{"compound": "BaLaNiTe3", "space_group": "#63", "method": "HSE06", "theoretical min. direct gap [eV]": 1.25}
{"compound": "Rh3Ga", "system": "(111) slab, ≈13 Å thick, Ga → In substitution at the outermost Ga sites", "method": "HSE06", "workfunction [eV]": 4.75}
{"compound": "TlOH", "space_group": "#4", "method": "r2SCAN+rVV10", "electron effective mass along the a axis [m₀]": 0.29, "effective electron mass in the b direction [m₀]": 0.36, "conduction-band effective mass normal to the (001) plane [m₀]": 0.86}
{"compound": "FrRb2Au3Sb2", "space_group": "#166", "method": "r2SCAN+rVV10", "Bader partial charge averaged over Fr sites [e]": 0.74, "Bader partial charge averaged over Rb sites [e]": 0.76, "Bader partial charge averaged over Au sites [e]": -0.53, "Bader partial charge averaged over Sb sites [e]": -0.33}
{"compound": "La3Cu2Ga9", "space_group": "#71", "method": "r2SCAN", "distance between the nearest copper and gallium atoms [Å]": 2.50, "minimum Ga–Ga interatomic distance [Å]": 2.62, "distance between the nearest lanthanum and gallium atoms [Å]": 3.17}
{"compound": "LaY4In5", "space_group": "#123", "method": "r2SCAN", "ΔE_f [eV/atom]": -0.61}
{"compound": "Li4Sr3SnGeN6", "space_group": "#8", "method": "PBEsol", "modulus of rigidity (Hill average) [GPa]": 47.65, "E_Hill [GPa]": 119.7, "maximum phonon frequency at Γ (simulation cell) [cm⁻¹]": 727.0, "Poisson's ratio (Voigt–Reuss–Hill average)": 0.256, "polycrystalline P-wave velocity [km/s]": 5.598, "speed of sound (shear waves, polycrystal) [km/s]": 3.208}
{"compound": "NpN", "space_group": "#194", "method": "HSE06", "density of electronic states g(E) within roughly 0.2 eV on either side of the Fermi level [states/eV per atom]": 0.098, "spin polarization near the Fermi level [%]": 76.58, "largest single-site spin moment (m_max) [μ_B]": 3.393, "experiment": "NpN (Fm-3m): ordered moment 1.4 μB (polycrystal, for Np)"}
{"compound": "FeAl", "space_group": "Cm", "method": "r2SCAN", "Bader partial charge averaged over Fe sites [e]": -1.05, "Bader partial charge averaged over Al sites [e]": 1.05}
{"compound": "Fm-3m AcH2(111) on F-43m GaAs(111)B, fit 2", "method": "r2SCAN+rVV10", "remark": "this method failed a lab check: work of separation", "work of interfacial separation [J/m²]": 2.06}
{"compound": "Ti10VCr", "space_group": "P-62m", "system": "1 + 1 superlattice", "method": "r2SCAN", "density of electronic states g(E) within roughly 0.4 eV on either side of the Fermi level [states/eV per atom]": 1.225, "spin polarization near the Fermi level [%]": 15.38, "largest single-site spin moment (m_max) [μ_B]": 3.325}
{"compound": "BaTe3", "space_group": "#113", "method": "HSE06", "minimum direct CB1–CB2 splitting near the CBM (HSE06, up to 5 eV) [eV]": 0.24}